Experimental results

By experiment, one obtains for Ca2Co12As7 (P-6, Z = 1, X-ray diffraction) a conventional cell volume of 287 Å³.

Measurements on Pr4NiMg (F-43m, Z = 16, X-ray diffraction) yield a conventional cell volume of 2766 Å³.

Measurements on K3NaFeCl6 (rinneite, R-3c, hexagonal axes, Z = 6) yield a conventional cell volume of 1706 Å³.

Measurements on FeSbS (P21/c, Z = 4, diffraction) yield a conventional cell volume of 199.1 Å³.

Measurements on Ba2SmInSe5 (Cmc21, 36 atoms per cell, 153 K, diffraction) yield a conventional cell volume of 1068 Å³.

Measurements on Ti6Co16Si7 (Mg6Cu16Si7 type, Fm-3m, Z = 4) yield a conventional cell volume of 1405 Å³.

By experiment, one obtains for Fe7Mo6 (D8_5 type, R-3m, hexagonal axes, 39 atoms per cell) a conventional cell volume of 501.8 Å³.

By experiment, one obtains for C10H6CdCl2N6S2 (P-1, 27 atoms per cell, 293 K, diffraction) a conventional cell volume of 405.7 Å³.

Measurements on SrLa2(CuO3)2 (alloy, I4/mmm, Z = 2) yield a conventional cell volume of 297.1 Å³.

By experiment, one obtains for Hf5Sb3Cu (Hf5Sn3Cu type, P63/mcm, Z = 2) a conventional cell volume of 356.1 Å³.

Measurements on LaNiO3 (R-3c, hexagonal axes, 30 atoms per cell, 298 K, X-ray powder diffraction) yield a conventional cell volume of 338.8 Å³.

Measurements on CuCo2O4 (spinel, Fd-3m, Z = 8) yield a conventional cell volume of 519.7 Å³.

By experiment, one obtains for TlBa2Ca2Cu3O9 (1223, P4/mmm, 17 atoms per cell, tetragonal cell) a conventional cell volume of 234.6 Å³.

Measurements on Na3MgP2HO8 (P-1, 15 atoms per cell, 293 K, diffraction) yield a conventional cell volume of 163.7 Å³.

Measurements on Mg(OH)2 (CdI2 type, P-3m1, Z = 1) yield a conventional cell volume of 41.01 Å³.

By experiment, one obtains for K2ZrSi2O7 (P21/c, 48 atoms per cell, diffraction) a conventional cell volume of 681.7 Å³.

By experiment, one obtains for PrSeF (P4/nmm, Z = 2, X-ray diffraction) a conventional cell volume of 117.1 Å³.

By experiment, one obtains for Hf2Pt3 (Cmcm, 20 atoms per cell, 295 K, neutron powder diffraction) a conventional cell volume of 347.6 Å³.

By experiment, one obtains for Cr2CdS4 (Fd-3m, Z = 8, diffraction) a conventional cell volume of 1067 Å³.

Measurements on LiInW2O8 (C2/c, 48 atoms per cell, 293 K, diffraction) yield a conventional cell volume of 550.4 Å³.

Measurements on USnTe (ZrSiS type, P4/nmm, 6 atoms per cell) yield a conventional cell volume of 165.6 Å³.

By experiment, one obtains for MgGeO3 (ilmenite type, R-3, hexagonal axes, 30 atoms per cell, high-pressure phase) a conventional cell volume of 289.4 Å³.

Measurements on AgGaS2 (chalcopyrite, I-42d, 16 atoms per cell) yield a conventional cell volume of 341.7 Å³.

Measurements on Ba4NbMn3O12 (12R hexagonal perovskite, R-3m, hexagonal axes, 60 atoms per cell, 300 K, hexagonal setting, synchrotron powder XRD) yield a conventional cell volume of 801.6 Å³.